DFT results

In experiments on Ti3Al (P63/mmc), the linear thermal expansion coefficient is 12 10⁻⁶/K (D0_19). r2SCAN predicts that α2-trititanium aluminide has an a-axis CTE at 300 K of 9.0 ppm/K, an axial thermal expansivity (1/b)(db/dT) at 300 K of 9.0 ppm/K and an α_c(300 K) of 6.9 ppm/K.
r2SCAN+rVV10 gives tetragonal NbGa3 (001) deposited on cubic Ir (100) a work of interfacial separation of 5.90 J m⁻², a minimum atom–atom distance between film and substrate of 2.64 Å and a CPD of -1.33 eV.
PBEsol gives Mg4AsSe2Cl (space group I4/mmm) a low-frequency dielectric constant of 24.7.
r2SCAN+rVV10 predicts that non-crystalline In2O3–SnO2 (53.8 mol% In2O3, 46.2 mol% SnO2) (remark: a learned potential made the glass) has a mass density (ρ) of 6.719 g/cm³, a modulus of elasticity in tension of 109.768 GPa, a mean cationic coordination number ⟨CN⟩ of 5.686, an average bond length of 2.130 Å and an E_form of -1.767 eV atom⁻¹.
PBEsol predicts that NaFeH3 (space group P63/mmc) has an E_f of -0.11 eV atom⁻¹.
r2SCAN+rVV10 predicts that EuCl2 (space group Pnma) has a compression modulus of 42 GPa.
r2SCAN gives NbCoRuAl (space group F-43m) a bare plasma frequency ω_pl of 2.89 eV, a root mean square (RMS) electron velocity on the Fermi surface of 3.64 ×10⁵ m/s and a resistivity–mean free path product (ρλ) of 21.9 ×10⁻¹⁶ Ω m².
r2SCAN shifted to the HSE06 gap with spin–orbit coupling gives FrSbF6 (space group R-3) a photon energy at which the direct absorption coefficient reaches 1 μm⁻¹ of 7.53 eV, a computed absorption onset relative to the band gap of 0.24 eV, a photon energy at which the direct absorption coefficient reaches 10 μm⁻¹ of 8.12 eV, a coefficient of direct absorption for 589 nm light of 0.00 per μm and a photovoltaic efficiency limit of a 0.5 μm film from direct optical transitions of 0.0 %.
r2SCAN predicts that Pt8Cu2Sb (space group C2/m) has a bare plasma frequency ω_pl of 3.19 eV, a root mean square (RMS) electron velocity on the Fermi surface of 2.70 ×10⁵ m/s, a resistivity–mean free path product (ρλ) of 15.8 ×10⁻¹⁶ Ω m², a smallest principal plasma frequency of 3.08 eV, a largest principal plasma frequency of 3.35 eV and a resistivity–mean free path product along the best axis of 14.9 ×10⁻¹⁶ Ω m².
In experiments on NbO2 (I41/a), the volume is 11.68 Å³/atom (diffraction). r2SCAN+rVV10 predicts that α-niobium dioxide has a cell volume per atom of 11.7 Å³ per atom.
r2SCAN predicts that LaScO3 (lanthanum scandate) (space group I4/mcm) has a ΔE(VB1–VB2) of 0.01 eV.
r2SCAN+rVV10 shifted to the HSE06 gap gives CuC10N3H9Cl2 (space group C2) a computed absorption onset relative to the band gap of 0.06 eV, a photon energy at which the direct absorption coefficient reaches 10 μm⁻¹ of 4.42 eV, a coefficient of direct absorption for 589 nm light of 0.00 per μm and a photovoltaic efficiency limit of a 0.5 μm film from direct optical transitions of 7.1 %.
r2SCAN gives Ba3Mg2(101) (space group P4/mmm) (16.8 Å thick) an E_vac − E_F of 2.67 eV.
rVV10 predicts that UNBr (uranium nitride bromide) (space group P4/nmm) has a G_H of 27.07 GPa, an E_VRH of 67.70 GPa, a C11 of 150.9 GPa, a C12 of 49.58 GPa, a C13 of 24.30 GPa and a C33 of 32.20 GPa.
r2SCAN+SOC gives Ga4AlP4As (space group Imm2) an E_f of -0.55 eV atom⁻¹.
r2SCAN predicts that MnInAlS4 (space group I-4) has an electric field gradient V_zz at Mn of 2.12 ×10²¹ V/m², a η_Q(Mn) of 0.00, a magnitude of the Mn quadrupole coupling constant of 16.9 MHz, a highest-frequency Mn NQR line of 5.07 MHz, an electric field gradient V_zz at In of -2.05 ×10²¹ V/m² and a η_Q(In) of 0.01.